Computed values

C15b MgCu4Sn, +2% biaxial strain in the (001) plane, other dimensions held / PET-OMAD-S (machine-learned potential) / lowest optical phonon at the zone centre (negative if imaginary): 62.69 cm⁻¹
Ca3Zn3BiAs2H3 [R3] / r²SCAN / lowest optical phonon at the zone centre (negative if imaginary): 66.25 cm⁻¹ / mean electronic relative permittivity: 10.18 / long-wavelength refractive index (mean over directions): 3.191
Zn7Se3Te4 [R3m, No. 160] / r²SCAN / lowest optical phonon at the zone centre (negative if imaginary): 25.66 cm⁻¹
ScTi2As [Cmcm, No. 63] / GGA-PBEsol / lowest optical phonon at the zone centre (negative if imaginary): 119.9 cm⁻¹
TiAg2Al [Fm-3m, No. 225] / EAM (force field) / lowest optical phonon at the zone centre (negative if imaginary): 115.8 cm⁻¹
InTe [P-3m1, No. 164] / r²SCAN+D3(BJ) / lowest optical phonon at the zone centre (negative if imaginary): 34.31 cm⁻¹
CsNaSeF6 [P312, No. 149], +1% biaxial strain in the (0001) plane / GGA-PBEsol / lowest optical phonon at the zone centre (negative if imaginary): 48.57 cm⁻¹ / mean electronic relative permittivity: 2.136 / long-wavelength refractive index (mean over directions): 1.461 / birefringence (extraordinary less ordinary index): -0.006
GaPO4 [F-43m] / r²SCAN / lowest optical phonon at the zone centre (negative if imaginary): -129.2 cm⁻¹ / mean electronic relative permittivity: 2.052 / long-wavelength refractive index (mean over directions): 1.433 / birefringence (extraordinary less ordinary index): 0.000; vs experiment: GaPO4 (P3121): electronic permittivity 2.57 (optical); GaPO4 (quartz type, P3121): refractive index 1.603 (at 589 nm)
Ba2ScO3Cl [P4/nmm, No. 129] / r²SCAN / lowest optical phonon at the zone centre (negative if imaginary): 43.19 cm⁻¹ / mean electronic relative permittivity: 3.764 / long-wavelength refractive index (mean over directions): 1.940 / birefringence (extraordinary less ordinary index): -0.011
GeSiC2 [P-6m2, No. 187], at 1.5 GPa / rev-vdW-DF2 / lowest optical phonon at the zone centre (negative if imaginary): 49.55 cm⁻¹ / mean lattice thermal conductivity at 300 K: 47.85 W/(m K) / lattice thermal conductivity across the c axis at 300 K: 70.11 W/(m K) / lattice thermal conductivity along the c axis at 300 K: 3.333 W/(m K) / mean lattice thermal conductivity at 300 K with a single isotope of each element: 50.56 W/(m K)
MgScTiCSn [Pmmm, No. 47], +2.25% uniaxial strain along [010] / MACE-MPA-0 (machine-learned potential) / lowest optical phonon at the zone centre (negative if imaginary): 99.81 cm⁻¹
HfPtRhIn [F-43m, No. 216] / r²SCAN / lowest optical phonon at the zone centre (negative if imaginary): 82.01 cm⁻¹
Pt4Si3Ge [Pm, No. 6] / SevenNet-0 (machine-learned potential) / lowest optical phonon at the zone centre (negative if imaginary): -28.21 cm⁻¹
Pb2Mg2S3Se [Pmm2] / HSE / lowest optical phonon at the zone centre (negative if imaginary): -55.03 cm⁻¹
Hf6NiGe2 [P-62m], +1% uniaxial strain along [0001] / r²SCAN / lowest optical phonon at the zone centre (negative if imaginary): 98.01 cm⁻¹
InGaB4N6 [Cm, No. 8] / r²SCAN / lowest optical phonon at the zone centre (negative if imaginary): 52.33 cm⁻¹
BaIr2Cu [R3m, No. 160], -1.2% biaxial strain in the (0001) plane / PET-OMat-S (machine-learned potential) / lowest optical phonon at the zone centre (negative if imaginary): 52.71 cm⁻¹
KIrS2 [R-3m, No. 166] / PET-OMat-S (machine-learned potential) / lowest optical phonon at the zone centre (negative if imaginary): -82.06 cm⁻¹
W2GaC [P63/mmc], at 3 GPa / MACE-MPA-0 (machine-learned potential) / lowest optical phonon at the zone centre (negative if imaginary): 55.60 cm⁻¹
Rb2TlKH4 [Cmmm] / rev-vdW-DF2 / lowest optical phonon at the zone centre (negative if imaginary): -319.8 cm⁻¹
NaBiHf2O6 [Imm2, No. 44], +2% uniaxial strain along [001] / HISS+SOC / lowest optical phonon at the zone centre (negative if imaginary): 53.85 cm⁻¹
KCs3I4 [Cmmm, No. 65] / LDA / lowest optical phonon at the zone centre (negative if imaginary): 16.40 cm⁻¹
Ga3AlPAs3 [P3m1], +2% biaxial strain in the (0001) plane / r²SCAN / lowest optical phonon at the zone centre (negative if imaginary): 53.27 cm⁻¹
K2AgSbO4 [I-4, No. 82] / r²SCAN / lowest optical phonon at the zone centre (negative if imaginary): -30.94 cm⁻¹